Crystal, Space group, System, Method, Remark, Result, experiment
Ca5Sn3, P63/mcm, -, r2SCAN, -, volume 32.3 Å³/atom, -
Pb3MgTa2O9, P-3m1, -, r2SCAN, -, electron occupation of the 2p subshell per oxygen atom 5.0; centroid of the occupied O 2p PDOS (E_VBM = 0) -2.25 eV, -
Y6Rh2Bi, Immm, -, r2SCAN, -, first-neighbor distance r(Y–Rh) 2.71 angstrom; first-neighbor distance r(Y–Bi) 3.16 angstrom, -
CaAu3InAl, C2/c, -, r2SCAN, -, electron occupation of the 3p subshell per aluminum atom 2.3; normalized first moment of the occupied Al 3p projected density of states about EF -4.04 eV, -
V2WCr, Immm, -, r2SCAN, -, ρ × λ (worst axis) 7.26 ×10⁻¹⁶ Ω m², -
AlInSi2S6, Cm, +2.4% uniaxial strain along [100], r2SCAN+D3(BJ), -, volume 21.0 Å³/atom, -
C14H12CdN6O2S2, P21/c, -, r2SCAN+rVV10, -, hole effective mass along [001] 4.0 m0; hole mass along the b-axis 25 m0, -
LaY3O6, C2, -, r2SCAN, signs depend on the cell's orientation, electronic contribution to the electro-optic coefficient r22 -0.04 pm/V; electronic contribution to the electro-optic coefficient r61 0.15 pm/V; electronic contribution to the electro-optic coefficient r32 -0.04 pm/V; electronic contribution to the electro-optic coefficient r43 -0.04 pm/V; electronic contribution to the electro-optic coefficient r41 0.00 pm/V; electronic contribution to the electro-optic coefficient r52 0.00 pm/V, -
Sc2PTe, R-3m, -, r2SCAN, -, width of the hyperbolic frequency range 0.42 eV; average interband dielectric loss factor ε″ over the 800–2500 nm band 3.8, -
TaCrRu2, Fm-3m, -, r2SCAN, -, bulk modulus 244 GPa, -
Tl2YScTe4, P2/m, -, r2SCAN + SOC, -, SOC-induced valence-band spin splitting 0.00 meV; VB spin-splitting coefficient α 0.00 eV Å; CB spin splitting 0.00 meV; spin-splitting coefficient α for conduction electrons 0.00 eV Å, -
Tl2(SeO3)3, P21/c, -, r2SCAN + SOC, -, SOC-induced valence-band spin splitting 0.00 meV; VB spin-splitting coefficient α 0.00 eV Å; CB spin splitting 0.00 meV; spin-splitting coefficient α for conduction electrons 0.00 eV Å, -
AgTaF6, P42/mcm, -, r2SCAN, has imaginary modes, largest imaginary phonon frequency -41 cm^-1; highest phonon frequency ω_max 692 cm^-1, -
GeSb4S7, P-3m1, -, rev-vdW-DF2, -, volume 23.6 Å³/atom, -
La2Zr2O5Te2, I4/mmm, -, r2SCAN+rVV10 shifted to the HSE06 gap, -, static index of refraction (electronic only) 2.49; high-frequency dielectric constant 6.19; index of refraction at 589 nm 2.72; optical anisotropy Δn in the long-wavelength limit 0.028; Δn at 589 nm 0.093; lowest photon energy with direct absorption coefficient α_dir ≥ 1 μm⁻¹ 2.32 eV, -
MnTiF6, R-3, "neutral vacant titanium site, 32-atom cell", PBEsol, -, total magnetic moment per cell 16 μ_B; largest atomic spin magnetic moment 4.008 μ_B, -
RbK2GdCr2O8, C2, -, r2SCAN+U, -, formation energy relative to the convex hull 73 meV per atom; mass per unit volume 3.96 g/cm3, -
beta-Ga2O3, C2/m, -, CAM-B3LYP, -, calculated E_gap 7.32 eV, band gap = 4.7 eV (β)
Co5PtS8, F-43m, -, r2SCAN, -, Vzz(Pt) 0.00 ×10²¹ V/m², -
ordered Ga0.8Al0.2Sb, R3m, at 600 K, r2SCAN+rVV10, -, ω at 50% κph accumulation (100 nm grains) 56 cm^-1; ω at 90% κph accumulation (100 nm grains) 109 cm^-1, -
Cu6Al5, Cmmm, -, r2SCAN, -, average partial charge on copper by Bader partitioning -1.22 e; average partial charge on aluminum by Bader partitioning 1.47 e, -
La3HfAs4, Cmmm, -, r2SCAN+rVV10, -, bulk modulus 85 GPa, -
CdTe(001) covered by Mg, -, -, r2SCAN with HSE06 band edges, this method failed a lab check: a barrier's change between two contacts on one III–V crystal; this method failed a lab check: a barrier's change between two nitrides or other such compounds on Si or Ge, n-type barrier height -0.24 eV; p-type barrier height 1.49 eV, Mg on CdTe: Schottky barrier for electrons = 0.4 eV (low-resistivity n-type)
Pm-3m Ni3Si(100) on P21/c Ag2SiS3(001), -, -, r2SCAN+rVV10, -, shortest nearest-neighbour distance across the interface 2.12 angstrom; interface dipole potential 0.323 eV, -
half-Heusler ZrCoSb, -, temperature: 300, Boltzmann equation in r2SCAN, -, "Tr(κL)/3 (r2SCAN, T = 300 K) 26.3 W m-1 K-1; smallest principal value of the lattice thermal conductivity tensor at 300 K from the Boltzmann transport equation with r²SCAN 26.31 W m-1 K-1; max/min LTC anisotropy at 300 K (DFT-r2SCAN + BTE) 1.00; r2SCAN Boltzmann-equation mean phonon linewidth relative to frequency at 300 K 0.43 %; fraction of the phonon thermal conductivity carried by interband tunneling at 300 K (r2SCAN BTE) 0.48 %", "thermal conductivity = 20 W/(m K) (polycrystal, 300 K, less the electrons' part)"
P2/c MgWO4(010) covered by P42/mnm TiO2(100), -, -, r2SCAN+rVV10, -, separation work 0.404 J m-2; shortest nearest-neighbour distance across the interface 1.99 angstrom; interface dipole potential 0.699 eV, -
ScTl2BiS4, P2/m, "substitutional germanium on the bismuth site, 1 in 4", mBEEF, doubtful: it includes the strain energy of another functional's geometry, substitution energy E_sub 1.06 eV, -
Ga2Ge2O7, C2/m, electrons as charge carriers, HSE06 + SOC, -, thermoelectric power at 900 K and a carrier density of 1e+18 cm⁻³ -479 uV/K; thermoelectric power at 900 K and a carrier density of 1e+19 cm⁻³ -284 uV/K; thermoelectric power at 900 K and a carrier density of 1e+20 cm⁻³ -115 uV/K, -
Pt4Ni3Sn(100) surface, I4/mmm, 7.8 Å film, PBEsol, -, mean nearest-neighbour distance 2.569 angstrom; z_max − z_min of the slab's atomic positions 6.312 angstrom; shortest interatomic distance 2.529 angstrom, -
Nb2IrPd, P4/mmm, -, r2SCAN, -, bulk modulus 232 GPa, -
KPb2YBr8, P2/m, -, r2SCAN+rVV10 shifted to the HSE06 gap, -, static index of refraction (electronic only) 1.98; high-frequency dielectric constant 3.92; index of refraction at 589 nm 2.06; optical anisotropy Δn in the long-wavelength limit 0.047; Δn at 589 nm 0.052; Abbe value 18, -
LaBiO3, R3c, -, HSE06, -, calculated smallest valence-to-conduction band separation at the same k-point 4.48 eV, -